First-principles data

C6H18SSi2 (space group C2/c, no. 15), under 4 GPa
functional: HSE06+D3
volume: 8.0 Å³/atom
experiment: C6H18SSi2 (C2/c) at ambient pressure: volume = 10.43 Å³/atom (100 K, diffraction)

La2 Rh4 Sb3 Zn1 (space group P-4m2, no. 115)
functional: r²SCAN
volume: 20.9 Å³/atom

Ni3 S4 Ti1 (space group P-43m, no. 215)
functional: r²SCAN
volume: 18.7 Å³/atom

Zr3PdCu2 (space group P4/mmm)
functional: r²SCAN
volume: 17.7 Å³/atom

cubic BaTiO3 (space group Pm-3m)
functional: r²SCAN
volume: 12.7 Å³/atom
experiment: volume = 12.89 Å³/atom (diffraction)

Au2 La6 Ru1 (space group P21/c, no. 14)
functional: r²SCAN
volume: 32.3 Å³/atom

ZrW2NbC4 (space group C2/m), +0.8% biaxial strain in the (001) plane
functional: r²SCAN
volume: 11.3 Å³/atom

Cl2 Cs1 I1 (space group R-3m, no. 166)
functional: LDA
volume: 32.0 Å³/atom
experiment: volume = 35.27 Å³/atom (diffraction)

cubic double perovskite Sr2MgMoO6
functional: r²SCAN
volume: 12.3 Å³/atom
experiment: Sr2MgMoO6 (P-1): volume = 12.27 Å³/atom (diffraction)

Ca3 Mn3 O12 Sr1 Ti1 (space group Amm2, no. 38)
functional: r2SCAN+U
volume: 10.8 Å³/atom

Ca1 N2 Sr1 Zn1 (space group I4mm, no. 107)
functional: LDA
volume: 16.6 Å³/atom

Al4 Cu3 Ga7 H12 N4 Se16 Te2 (space group C2, no. 5)
functional: rev-vdW-DF2
volume: 18.8 Å³/atom

O12 P3 Th2 Tl1 (space group C2/c, no. 15)
functional: r²SCAN
volume: 13.7 Å³/atom

Cu2 S1 Se3 Sn1 Zn1 (space group Cm, no. 8)
functional: MACE-MPA-0 (machine-learned potential)
volume: 23.0 Å³/atom

Au2 Sn2 Sr1 (space group I4/mmm, no. 139)
functional: r²SCAN
volume: 25.6 Å³/atom

ordered HgS0.25Se0.75 (space group R3m, no. 160)
functional: GGA-PBEsol
volume: 27.9 Å³/atom

MoPt2-type VPt2 (space group Immm, no. 71)
functional: revPBE
volume: 14.9 Å³/atom
experiment: volume = 14.39 Å³/atom (diffraction)

In1 Sb2 Se1 (space group Pm, no. 6)
functional: r2SCAN+rVV10
volume: 28.5 Å³/atom

Ag4PaF10 (space group I4/m)
functional: r²SCAN
volume: 14.7 Å³/atom

Ag2ZnGeS4 (space group Pmn21)
functional: HSE
volume: 21.8 Å³/atom

Lu1 O4 Ta1 (space group C2/m, no. 12)
functional: PET-OMat-S+D3(BJ) (machine-learned potential)
volume: 14.7 Å³/atom
experiment: Lu1 O4 Ta1 (P2/c): volume = 11.92 Å³/atom (diffraction)

Br1 Gd1 I2 (space group C2/m, no. 12)
functional: r2SCAN+rVV10
volume: 41.4 Å³/atom

Mn1 Ni1 Rh14 (space group P4/mmm, no. 123)
functional: r²SCAN
volume: 13.6 Å³/atom

Cd1 In8 (space group I4/mmm, no. 139), under 2 GPa
functional: SCAN+rVV10
volume: 24.1 Å³/atom